DFT results

Within r2SCAN+rVV10, non-crystalline HfAlOxNy (Hf:Al = 51:49, O:N = 64:36) (remark: a learned potential made the glass; this method failed its lab check; its conductivities tend to be low) is found to have an Allen–Feldman thermal conductivity κAF at T = 100 K of 0.357 W m⁻¹ K⁻¹, an Allen–Feldman thermal conductivity κAF at T = 150 K of 0.521 W m⁻¹ K⁻¹, an Allen–Feldman thermal conductivity κAF at T = 200 K of 0.656 W m⁻¹ K⁻¹, an Allen–Feldman thermal conductivity κAF at T = 250 K of 0.760 W m⁻¹ K⁻¹, an Allen–Feldman thermal conductivity κAF at T = 400 K of 0.939 W m⁻¹ K⁻¹ and an Allen–Feldman thermal conductivity κAF at T = 500 K of 0.998 W m⁻¹ K⁻¹.
YbCu2 in Imma was studied in r2SCAN meta-GGA, where its bulk elastic modulus equals 78 GPa.
A (0 0 1)-oriented surface of tin(II) orthophosphate in P2_1/c (terminated by Sn over O, from the bulk band edges) was studied in r2SCAN meta-GGA, where its surface ionization energy equals 5.99 eV.
MnPt3 in I4/mmm was studied in r2SCAN meta-GGA, where its net magnetization equals 0.00 Bohr magnetons per atom. In the lab, MnPt3 (Pm-3m) shows a net moment of 1.01 μB/atom (give or take 0.08, on a bulk sample).
Zr3GeO8 in I-42m (+0.75% shear strain between [001] and [110]) was studied in AM05, where its calculated direct gap Eg,dir equals 4.184 eV.
Within r2SCAN+rVV10, C7H14BiNO2S2 in P2_1 is found to have an elastic modulus c46 of -0.9 GPa.
Within r2SCAN+rVV10, Sr3Pa2PuAs6 in C2/m is found to have a plasma frequency of 0.91 eV, an rms band velocity at the Fermi level of 1.19 ×10⁵ m/s, a ρλ of 88.0 ×10⁻¹⁶ Ω m², a minimum plasma frequency of 0.83 eV, a largest principal plasma frequency of 1.03 eV and a ρλ product along the best axis of 69.8 ×10⁻¹⁶ Ω m².
Within r2SCAN+rVV10, NbAs2(10-1) (C2/m)/BN(0001) (P6_3/mmc) is found to have a shortest nearest-neighbor distance across the interface of 3.31 angstrom and an interfacial dipole energy of 0.36 eV.
Within r2SCAN with HSE06 band edges, Zn on Ga's site in inverse spinel MgGa2O4 in Imma (site 4e at 0 0.25 0.63) (remark: further charges may be stable) is found to have a photoluminescence linewidth at 300 K for recombination of a conduction-band electron with the defect in charge state 0 of 0.68 eV.
Within r2SCAN+rVV10, C4H13GaN2 in P-1 is found to have a ΔE(VB1–VB2) of 0.14 eV.
Within HISS, rock salt yttrium mononitride (+0.5% biaxial strain in the (001) plane) is found to have a calculated band gap of 1.59 eV. Experimentally, unstrained YN (Fm-3m) has a band gap of 1.5 eV.
CaYSi4 in Immm was studied in r2SCAN meta-GGA, where its reflectance (λ = 450 nm) equals 51 %, its reflectance (λ = 550 nm) equals 61 %, its reflectance (λ = 633 nm) equals 68 % and its reflectance (λ = 650 nm) equals 69 %.
Within r2SCAN + SOC, MoPd12Sn3 in P4/mmm is found to have a MAE per unit volume of 0.18 MJ/m³, an E_MAE of 0.28 meV per magnetic atom and a spin magnetisation of 0.06 T.
Within r2SCAN meta-GGA, DySCl in P2_1/c (at 600 K) is found to have a third-order anharmonic force in classically sampled thermal configurations as a percent of the harmonic force of 25, a percentage contribution of four-phonon processes to the scattering of heat-carrying phonons of 17 and a wave-like tunneling share of κL in percent of 17.
a bilayer with MoSe2 on top of WSeTe was studied in r2SCAN+rVV10 with HSE06 band edges (remark: this method failed a lab check: barrier for holes), where its valence band discontinuity ΔEv (positive if higher in the bottom layer) equals 0.872 eV.
Within r2SCAN+rVV10 and r2SCAN, ZnCl2 in Pna21 (remark: signs depend on the cell's orientation) is found to have a piezoelectric constant d15 of -18.8 pC/N, a piezoelectric constant d24 of -10.4 pC/N, a piezoelectric constant d31 of 1.2 pC/N, a piezoelectric constant d32 of -11.8 pC/N and a piezoelectric constant d33 of 9.5 pC/N.
InTa3O9 in P2_1/m was studied in HSE06 hybrid DFT, where its calculated band gap equals 4.50 eV.
monoclinic germanium phosphide (on the r2SCAN+rVV10 structure) was studied in GLLB-SC, where its calculated band gap equals 0.99 eV. Experimentally, it has a band gap of 0.9 eV.
Sr2Au3GaGe4 in P-4m2 was studied in r2SCAN meta-GGA, where its mean atomic volume equals 21.4 Å3/atom.
ordered PbSe0.5S0.5 in R-3m (1 + 1 superlattice) was studied in HSE06 hybrid DFT, where its mean atomic volume equals 27.9 Å3/atom.
Ba2Pt7Al12 in P-6 was studied in r2SCAN meta-GGA, where its reflectance (λ = 450 nm) equals 45 %, its reflectance (λ = 550 nm) equals 50 %, its reflectance (λ = 633 nm) equals 57 % and its reflectance (λ = 650 nm) equals 57 %.
Within DFT (PBEsol), BaSr2CrF8 in P-1 is found to have a bulk elastic modulus of 46 GPa.
Interstitial Ti in TiO2(B) in C2/m (in the growth that favours it most) was studied in r2SCAN with HSE06 band edges (remark: further charges may be stable), where its formation energy at the VBM for charge state +4 equals -12.45 eV, its formation energy at the VBM for charge state +3 equals -9.52 eV and its formation energy at the VBM for charge state +2 equals -6.06 eV.
Within OFR2, Sc2Zn3Ge in R-3m is found to have a ΔEf of -0.43 eV per atom.
The 119Sn Mössbauer spectrum of BaAu2ZnSn in I-4m2 was studied in r2SCAN meta-GGA, where its Sn isomer shift relative to CaSnO3 or SnO2 equals 1.94 mm/s, its nuclear quadrupole splitting of Sn equals 0.69 mm/s, its principal EFG component Vzz at the Sn site equals -8.30 ×10²¹ V/m² and its Sn-site field-gradient asymmetry parameter equals 0.00.
Within r2SCAN meta-GGA, Y2MgHf6O16 in R-3 is found to have a bulk elastic modulus of 197 GPa.
MgInSi in P-1 was studied in r2SCAN meta-GGA, where its ΔEf equals -0.05 eV per atom.
AgCu2MgO2(SeO4)2 in P1 was studied in HSE06 hybrid DFT, where its calculated minimum direct energy gap equals 1.79 eV.
Pd5PbSb in P4/mmm was studied in r2SCAN meta-GGA, where its volume-specific absorption cross-section σ_abs/V of a small sphere in H₂O (400–700 nm) equals 19 μm²/μm³ and its volume-specific absorption cross-section σ_abs/V of a small sphere in H₂O (700–1350 nm) equals 3.9 μm²/μm³.
pyrochlore Tb2Zr2O7 was studied in r2SCAN meta-GGA, where its mean atomic volume equals 13.2 Å3/atom.
Ca2PtSi2 in P4/mbm was studied in r2SCAN meta-GGA, where its density of electronic states at εF equals 0.35 per eV per atom.
Mo3S4 in R-3 was studied in isotropic Eliashberg theory in r2SCAN, where its superconducting Tc within the isotropic approximation to Eliashberg theory equals 16.4 K. When Mo3S4 (R-3) is measured, the superconducting temperature is 1.85 K (Mo6PbS8 type).